formula, space group, case, experiment, functional, remark, result
hexagonal HfMn6Sn6 intermetallic, P6/mmm, Nb at infinite dilution, -, DFT (r2SCAN), it replaces Mn, solution enthalpy at the solid solubility limit 0.16 eV; volume change ΔV 5.9 Å³ per solute atom; solute magnetic moment 0.4 μ_B
trigonal MnY6Ge2S14, P3, -, -, DFT (r2SCAN), -, hydrostatic pressure coefficient of the energy gap 14.4 meV/GPa; calculated hydrostatic deformation potential of the gap (dE_g/dlnV) -0.88 eV; logarithmic volume derivative of the magnetic moment 0.00; hydrostatic bulk modulus 61.4 GPa
triclinic C5H6N6S4, P-1, -, -, r2SCAN + spin-orbit coupling, -, valence-band spin-splitting energy 0.00 meV; valence-band spin-splitting strength α_v 0.00 eV Å; conduction-electron spin splitting 0.00 meV; spin-splitting coefficient α_CB 0.00 eV Å
NaMg4As3, R-3m, -, -, DFT (r2SCAN), -, formation energy -0.8 eV/atom
monoclinic potassium cadmium manganese chloride KCdMnCl6, C2/c, -, -, r2SCAN+U+rVV10, -, mean K Bader volume 21.6 Å3; mean Cd Bader volume 16.0 Å3; mean Mn Bader volume 9.6 Å3; mean Cl Bader volume 32.1 Å3
La2MgZnSe5, Cmc21, -, -, DFT (r2SCAN), -, ΔE(VB1–VB2) 0.04 eV
monoclinic Sc6SiAs2Te3, C2/m, -, -, DFT (r2SCAN), -, density of states at the Fermi energy 0.40 per eV per atom
AlPNCl5, P-1, -, -, r2SCAN+rVV10, -, electron effective mass along [10−1] 1.8 m_0; m_e* at 10° from the (010) plane normal 22 m_0; electron effective mass at 16° from [101] 29 m_0
triclinic Bi24B2O39, P1, -, -, DFT (r2SCAN), -, shortest B–O bond length 1.48 angstrom; shortest Bi–O bond length 2.07 angstrom
CsCuCdS2, Cmme, -, -, r2SCAN+rVV10 shifted to the HSE06 gap, -, refractive index in the long-wavelength limit 2.16; optical dielectric constant 4.66; 589 nm refractive index 2.25; birefringence in the long-wavelength limit 0.049; Δn at 589 nm 0.058; Abbe number V_d 17
Mn3Al5, I4/mmm, -, -, DFT (r2SCAN), -, bulk modulus B_0 99 GPa
monoclinic SrCa4Pt2 intermetallic, P2_1/m, -, -, DFT (r2SCAN), -, ρλ along the worst axis 45.1 ×10⁻¹⁶ Ω m²
tetragonal iron germanide Fe4Ge, I4/m, -, -, DFT (r2SCAN), -, absorption cross section per unit volume of a small sphere in water from 400 to 700 nm 16 μm²/μm³; absorption cross section per unit volume of a small sphere in water from 700 to 1350 nm 5.7 μm²/μm³
trigonal lithium silver osmium bromide LiAgOsBr6, P-31c, -, -, r2SCAN+rVV10, -, "m* of holes parallel to the (001) plane 2.9 m_0; c-axis hole mass m_h,c 6.0 m_0"
rhombohedral InSb3Se6(0001), R3m, -, -, r2SCAN+rVV10, -, E_surf 0.2 J m⁻²
monoclinic HfSSe, C2/m, "two-dimensional (2D) nanosheet, 2 layers thick", -, DFT (r2SCAN), -, electron effective mass m* 0.38 m_0
monoclinic Sn2Zn2SiO8, C2/m, -, -, MACE-MPA-0 (machine-learned potential), -, formation energy -1.8 eV/atom
tetragonal BiBa4SbN, I4mm, -, -, r2SCAN+rVV10, -, Ba 5d PDOS at E_F (states/eV/Ba atom) 0.12; Bi 6s PDOS at E_F (states/eV/Bi atom) 0.002; Bi 6p PDOS at E_F (states/eV/Bi atom) 1.11; Sb 5s PDOS at E_F (states/eV/Sb atom) 0.004; Sb 5p PDOS at E_F (states/eV/Sb atom) 0.87; N 2p PDOS at E_F (states/eV/N atom) 0.49
Fm-3m PbS(111) on R-3 NiTiO3(0001), -, -, -, r2SCAN+rVV10, -, work of separation 0.87 J m⁻²; shortest film–substrate distance 2.29 angstrom; interfacial dipole -0.41 eV
α-SnS, -, -, "a = 11.4, b = 4.091, c = 4.21 Å (diffraction, on the paper's own axes)", r2SCAN0, -, length of lattice vector a 11.413 angstrom; b 3.931 angstrom; unit cell dimension c 4.560 angstrom
tetragonal sodium calcium magnesium arsenide Na2CaMgAs2, P-4m2, -, -, DFT (r2SCAN), -, cell volume per atom 26 Å3/atom
cubic ScAs (100) deposited on orthorhombic Sb2S3 (100), -, -, -, r2SCAN+rVV10, -, shortest film–substrate distance 2.64 angstrom; interfacial dipole -0.07 eV
trigonal CoAu2CuIn intermetallic, P3m1, -, -, MACE-MPA-0 (machine-learned potential), -, stiffness matrix element C44 16.59 GPa; ν_H 0.402; polycrystalline P-wave velocity 3.259 km/s; v_t (polycrystal) 1.322 km/s; Debye temperature from elastic constants 169.6 K
niter (KNO3), -, -, static permittivity = 5 (niter), revPBE, -, static k value 6
monoclinic AgPSe3F6, C2/m, valence-band holes, -, HSE06 + spin-orbit coupling, -, maximum S²σ/τ at 300 K 5.6 ×10¹⁰ W/(m K² s); maximum S²σ/τ at 600 K 13 ×10¹⁰ W/(m K² s); maximum S²σ/τ at 900 K 19 ×10¹⁰ W/(m K² s)
rhombohedral ScNb3Fe8 intermetallic, R3m, -, -, r2SCAN + spin-orbit coupling, -, m_orb(Sc) for M ∥ c -0.003 μ_B; local orbital moment on Sc for spin quantisation along the a axis -0.002 μ_B
C18H8N2, P21/c, -, -, r2SCAN+rVV10, -, bulk modulus B_0 11 GPa
trigonal ScNi8In3 intermetallic, P3m1, -, -, DFT (r2SCAN), -, m(Sc) -0.07 μ_B
rhombohedral Sr2RhPdAl6 intermetallic, R-3m, -, -, DFT (r2SCAN), -, density of states at the Fermi energy 0.40 per eV per atom
orthorhombic BaRhGa2 intermetallic, Cmcm, -, -, DFT (r2SCAN), -, bulk modulus B_0 61 GPa
MoGaB, Cmcm, -, -, DFT (r2SCAN), -, absolute value of eQV_zz/h at the gallium nucleus 16.5 MHz; highest nuclear quadrupole resonance frequency of gallium 8.55 MHz; principal component of the electric field gradient at the boron site 0.46 ×10²¹ V/m²; asymmetry parameter of the electric field gradient at B 0.41; absolute value of eQV_zz/h at the boron nucleus 0.454 MHz; highest nuclear quadrupole resonance frequency of boron 0.233 MHz
D019 GaFe3, -, -, -, DFT (r2SCAN), -, mean Fe Bader volume 11.8 Å3; mean Ga Bader volume 13.5 Å3